At the r²SCAN level, monoclinic K3OsBr2F6 (C2/m) shows a volume per atom of 25 Å³ per atom.
At the r²SCAN+U level, monoclinic Ba2CuFe2F14 (C2/c) shows a volume per atom of 14 Å³ per atom.
At the r²SCAN level, Ca2Bi4Ti5O18 (Aea2) shows a volume per atom of 12 Å³ per atom.
According to r²SCAN, monoclinic Ba(N3)Cl (P21/m) has a volume per atom of 19 Å³ per atom.
At the AM05 level, triclinic Zn2Sn2BiAsSb2 (P1) shows a volume per atom of 31 Å³ per atom.
At the HSE12 level, rock-salt tantalum carbide (Fm-3m) shows a volume per atom of 11 Å³ per atom. Measurements on it find a volume of 11.04 Å³/atom (diffraction).
At the r²SCAN level, orthorhombic AgZn5Al2 (Pbam) shows a volume per atom of 15 Å³ per atom.
At the GFN1-xTB (tight binding) level, monoclinic CSi5 (P2/m) shows a volume per atom of 18 Å³ per atom.